First-principles data

r²SCAN run on HfCo5B2 [Immm] finished: energy above hull = 158 meV/atom, cohesive energy = 5.54 eV/atom, states at Fermi level = 0.59 per eV per atom, unenhanced Sommerfeld coefficient = 11.12 mJ/(mol K²), density = 9.81 g/cm³, formation energy with spin-orbit coupling = -0.243 eV/atom
PBEsol run on BaSrAg2As2 [P-3m1] finished: entropy at 298.15 K = 260.34 J/(mol K)
PBEsol+DMFT run on MgSc3Fe2 [P4/mmm], (110) slab, 4.4 Å film finished: electronic heat capacity coefficient γ = 20.766 mJ/(mol K²)
PBEsol+DMFT run on Ti4Si3GeTe4 [I-42m] finished: electronic heat capacity coefficient γ = 1.46 mJ/(mol K²)
PBEsol run on Ti3AlC [Pm-3m] finished: lowest optical phonon at the zone centre (negative if imaginary) = 228.0 cm⁻¹, mean linear thermal expansion coefficient at 300 K = 6.107 10⁻⁶/K, mean Grüneisen parameter at 300 K = 1.242, heat capacity at constant pressure at 300 K = 103.80 J/(mol K), entropy at 298.15 K = 107.60 J/(mol K)
r²SCAN run on ZrPd5Zn [P4/mmm] finished: energy above hull = 83 meV/atom, cohesive energy = 4.56 eV/atom, states at Fermi level = 0.36 per eV per atom, unenhanced Sommerfeld coefficient = 5.88 mJ/(mol K²), density = 10.12 g/cm³
r²SCAN run on monoclinic FeGe finished: vibrational entropy (50 K) = 4.8 J/(mol K), vibrational entropy (100 K) = 18.8 J/(mol K), vibrational entropy (200 K) = 44.4 J/(mol K), vibrational entropy (298 K) = 62.4 J/(mol K), vibrational entropy (600 K) = 96.0 J/(mol K), vibrational entropy (1000 K) = 121.2 J/(mol K); vs experiment: FeGe (cubic B20, P213): standard entropy 65.7 J/(mol K) (single crystal, 298 K, integration of measured specific heat)
r2SCAN+U run on MgFeCrO4 [P4_122] finished: vibrational entropy (50 K) = 2.1 J/(mol K), vibrational entropy (100 K) = 14.7 J/(mol K), vibrational entropy (200 K) = 58.1 J/(mol K), vibrational entropy (298 K) = 102.2 J/(mol K), vibrational entropy (600 K) = 204.4 J/(mol K), vibrational entropy (1000 K) = 288.4 J/(mol K)
r²SCAN run on TiFeCoSn [F-43m] finished: energy above hull = 57 meV/atom, cohesive energy = 4.57 eV/atom, states at Fermi level = 0.32 per eV per atom, unenhanced Sommerfeld coefficient = 3.00 mJ/(mol K²), density = 8.32 g/cm³, formation energy with spin-orbit coupling = -0.239 eV/atom
r²SCAN run on La4ScMg3 [P4/mmm] finished: energy above hull = 33 meV/atom, cohesive energy = 3.17 eV/atom, states at Fermi level = 1.06 per eV per atom, unenhanced Sommerfeld coefficient = 20.00 mJ/(mol K²), density = 4.44 g/cm³
PBEsol+DMFT run on V6AsP [Pm-3] finished: electronic heat capacity coefficient γ = 10.968 mJ/(mol K²)
r²SCAN run on AgSn2Se3 [Immm] finished: energy above hull = 24 meV/atom, cohesive energy = 3.18 eV/atom, states at Fermi level = 0.35 per eV per atom, unenhanced Sommerfeld coefficient = 4.92 mJ/(mol K²), density = 6.60 g/cm³, formation energy with spin-orbit coupling = -0.344 eV/atom
r²SCAN run on Cu2ZnO4 [P3m1] finished: energy above hull = 57 meV/atom, cohesive energy = 3.82 eV/atom, states at Fermi level = 0.35 per eV per atom, unenhanced Sommerfeld coefficient = 5.81 mJ/(mol K²), density = 6.01 g/cm³
r²SCAN run on Ca2Ni4AlP3 [P-4m2] finished: energy above hull = 72 meV/atom, cohesive energy = 4.49 eV/atom, states at Fermi level = 0.56 per eV per atom, unenhanced Sommerfeld coefficient = 13.2 mJ/(mol K²), density = 4.99 g/cm³
PBEsol+DMFT run on Hf3MnIr2 [P4/mmm] finished: electronic heat capacity coefficient γ = 5.868 mJ/(mol K²)
r²SCAN run on Cu2ZnAl [P4/mmm] finished: energy above hull = 10 meV/atom, cohesive energy = 3.39 eV/atom, states at Fermi level = 0.19 per eV per atom, unenhanced Sommerfeld coefficient = 1.80 mJ/(mol K²), density = 7.22 g/cm³
PBEsol+DMFT run on MnPd4Al5 [P4/mmm] finished: electronic heat capacity coefficient γ = 24.73 mJ/(mol K²)
PBEsol+DMFT run on WCo4Al3 [I4/mmm] finished: electronic heat capacity coefficient γ = 45.784 mJ/(mol K²)
r²SCAN run on CeCu2Al3 [P6/mmm] finished: energy above hull = 0.0 meV/atom, cohesive energy = 4.22 eV/atom, states at Fermi level = 0.40 per eV per atom, unenhanced Sommerfeld coefficient = 5.70 mJ/(mol K²), density = 5.61 g/cm³
PBEsol+DMFT run on V3Te [Pm-3n] finished: electronic heat capacity coefficient γ = 8.240 mJ/(mol K²)
r²SCAN run on Sc5SeS4 [R-3m] finished: vibrational entropy (50 K) = 18 J/(mol K), vibrational entropy (100 K) = 77 J/(mol K), vibrational entropy (200 K) = 195 J/(mol K), vibrational entropy (298 K) = 281 J/(mol K), vibrational entropy (600 K) = 446 J/(mol K), vibrational entropy (1000 K) = 572 J/(mol K)
r²SCAN run on δ1-MoN finished: isochoric heat capacity (50 K) = 4.0 J/(mol K), isochoric heat capacity (100 K) = 15.6 J/(mol K), isochoric heat capacity (200 K) = 32.2 J/(mol K), isochoric heat capacity (298 K) = 40.2 J/(mol K), isochoric heat capacity (600 K) = 47.0 J/(mol K), isochoric heat capacity (1000 K) = 48.8 J/(mol K)
PBEsol+DMFT run on Hf3VNi4 [P4/mmm] finished: electronic heat capacity coefficient γ = 45.776 mJ/(mol K²)
PBEsol+DMFT run on Mo2STe3 [P3m1], +3% biaxial strain in the (0001) plane, other dimensions held finished: electronic heat capacity coefficient γ = 1.518 mJ/(mol K²)
r2SCAN+U run on Ca2NiRuO6 [C2/m] finished: energy above hull = 21 meV/atom, states at Fermi level = 0.47 per eV per atom, unenhanced Sommerfeld coefficient = 11.1 mJ/(mol K²), density = 4.95 g/cm³
r²SCAN run on Ca2ScPt4Ga3 [P-4m2] finished: energy above hull = 31 meV/atom, cohesive energy = 4.97 eV/atom, states at Fermi level = 0.40 per eV per atom, unenhanced Sommerfeld coefficient = 9.5 mJ/(mol K²), density = 9.63 g/cm³, formation energy with spin-orbit coupling = -1.001 eV/atom
PBEsol+DMFT run on Gd3NiAl3Ge2 [P-62m] finished: electronic heat capacity coefficient γ = 9.009 mJ/(mol K²)
PBEsol+DMFT run on ScTi2PtN [I4/mcm] finished: electronic heat capacity coefficient γ = 5.185 mJ/(mol K²)
r2SCAN+rVV10 run on amorphous Zr0.54Ta0.24Ti0.22O2.12 (remark: a learned potential made the glass) finished: vibrational entropy at 300 K = 2.26 k_B per atom, zero-point energy = 70.7 meV/atom
PBEsol+DMFT run on Zr3Co6Al2In [Immm] finished: electronic heat capacity coefficient γ = 80.08 mJ/(mol K²)
r2SCAN, harmonic run on SrMo2O4(PO4)2 [P2_1/c], element: Sr finished: ratio of the lowest phonon gap's upper edge to its lower (1 if there is no gap) by r2SCAN = 1.09, zero-point energy by r2SCAN = 86.7 meV per atom, vibrational entropy at 298 K by r2SCAN = 301 J/(mol K), mean frequency of Sr's vibrations by r2SCAN = 99 cm⁻¹, mean force constant of Sr by r2SCAN = 67 N/m, root-mean-square displacement of Sr along one axis at 0 K by r2SCAN = 0.0489 Å
r²SCAN run on Ag4OF [P2/m] finished: energy above hull = 61 meV/atom, cohesive energy = 2.97 eV/atom, states at Fermi level = 0.21 per eV per atom, unenhanced Sommerfeld coefficient = 3.00 mJ/(mol K²), density = 8.90 g/cm³